Simulation summary

LiCaN (Pnma) was studied in r2SCAN, harmonic, where its ratio of the lowest phonon gap's upper edge to its lower (1 if there is no gap) by r2SCAN equals 1, its zero-point energy by r2SCAN equals 63.1 meV per atom and its vibrational entropy at 298 K by r2SCAN equals 54.3 J/(mol K).
BaSr8Ca3 (P-31m, no. 162) was studied in r²SCAN, where its energy above hull equals 21 meV/atom, its cohesive energy equals 1.88 eV/atom, its states at Fermi level equals 0.93 per eV per atom, its unenhanced Sommerfeld coefficient equals 26.4 mJ/(mol K²) and its density equals 2.45 g/cm³.
LaMgIn4O8 (R3m, no. 160) was studied in r²SCAN, where its energy above hull equals 108 meV/atom, its cohesive energy equals 4.91 eV/atom, its states at Fermi level equals 0.11 per eV per atom, its unenhanced Sommerfeld coefficient equals 3.6 mJ/(mol K²) and its density equals 6.27 g/cm³.
Within harmonic phonons (r2SCAN+U, with PBEsol+U's Born charges), vanadium monoxide (VO) (Pmmn, no. 59) is found to have a ratio of the lowest phonon gap's upper edge to its lower (1 if there is no gap) by r2SCAN+U of 1.15, a zero-point energy by r2SCAN+U of 64.6 meV per atom, a vibrational entropy at 298 K by r2SCAN+U of 34.0 J/(mol K) and a harmonic heat capacity at 298 K by r2SCAN+U of 39.2 J/(mol K). As measured, VO (Fm-3m) has a standard entropy of 39 J/(mol K) (298 K, quoted from the tables of Robie) and a heat capacity of 45.4 J/(mol K) (298 K).
Within r²SCAN, Nb14MoIn (P4/mmm, no. 123) is found to have an energy above hull of 20 meV/atom, a cohesive energy of 6.15 eV/atom, a states at Fermi level of 1.14 per eV per atom, an unenhanced Sommerfeld coefficient of 43.0 mJ/(mol K²) and a density of 8.68 g/cm³.
Within r²SCAN, YSc2AuN (P4/mmm, no. 123) is found to have an energy above hull of 89 meV/atom, a cohesive energy of 5.30 eV/atom, a states at Fermi level of 0.59 per eV per atom, an unenhanced Sommerfeld coefficient of 7.00 mJ/(mol K²), a density of 7.05 g/cm³ and a formation energy with spin-orbit coupling of -1.246 eV/atom.
hafnium oxide (HfO2) (R-3, no. 148) was studied in r2SCAN, harmonic, at constant volume, where its harmonic heat capacity at 298 K by r2SCAN equals 56.7 J/(mol K). In experiments on HfO2 (phase not stated), the heat capacity is 60.3 J/(mol K) (298 K).
HfMoSb4 (Cm, no. 8) was studied in r²SCAN, where its energy above hull equals 0.0 meV/atom, its cohesive energy equals 3.93 eV/atom, its states at Fermi level equals 0.07 per eV per atom, its unenhanced Sommerfeld coefficient equals 1.02 mJ/(mol K²), its density equals 9.12 g/cm³ and its formation energy with spin-orbit coupling equals -0.238 eV/atom.
Within r²SCAN, CaLa2Zn6 (P6/mmm, no. 191) is found to have an energy above hull of 24 meV/atom, a cohesive energy of 2.44 eV/atom, a states at Fermi level of 0.59 per eV per atom, an unenhanced Sommerfeld coefficient of 12.60 mJ/(mol K²) and a density of 5.85 g/cm³.
Within r²SCAN, YAu2Ga2 (P4/nmm, no. 129) is found to have an energy above hull of 0.0 meV/atom, a cohesive energy of 4.00 eV/atom, a states at Fermi level of 0.41 per eV per atom, an unenhanced Sommerfeld coefficient of 4.80 mJ/(mol K²), a density of 10.56 g/cm³ and a formation energy with spin-orbit coupling of -0.694 eV/atom.
Within r²SCAN, CaPdCu2Ga4 (R-3m, no. 166) is found to have an energy above hull of 100 meV/atom, a cohesive energy of 3.52 eV/atom, a states at Fermi level of 0.31 per eV per atom, an unenhanced Sommerfeld coefficient of 5.84 mJ/(mol K²) and a density of 6.70 g/cm³.
Within r²SCAN, ordered CuSe0.25S0.75 (Pmn2_1, no. 31) is found to have an energy above hull of 33 meV/atom, a cohesive energy of 3.61 eV/atom, a states at Fermi level of 0.75 per eV per atom, an unenhanced Sommerfeld coefficient of 3.52 mJ/(mol K²) and a density of 4.98 g/cm³.
Within r²SCAN, Pd-substituted Ni3Sn4 (4 of 9 Ni sites) is found to have a volume change on forming from the elements of -9.68 %, a heat of formation of -0.357 eV/atom and an energy above competing phases of 0.0078 eV/atom.
Within PBEsol+DMFT, ordered MoSi0.5Ge0.5 (P2/m, no. 10) is found to have an electronic heat capacity coefficient γ of 4.390 mJ/(mol K²).
Fe3GaGe2 (P6/mmm, no. 191) was studied in r²SCAN, where its vibrational entropy (50 K) equals 10.8 J/(mol K), its vibrational entropy (100 K) equals 47.4 J/(mol K), its vibrational entropy (200 K) equals 120.0 J/(mol K), its vibrational entropy (298 K) equals 172.2 J/(mol K), its vibrational entropy (600 K) equals 272.4 J/(mol K) and its vibrational entropy (1000 K) equals 348.0 J/(mol K).
Within PBEsol+DMFT, ScMo2Al4 (I4/mmm, no. 139) is found to have an electronic heat capacity coefficient γ of 9.100 mJ/(mol K²).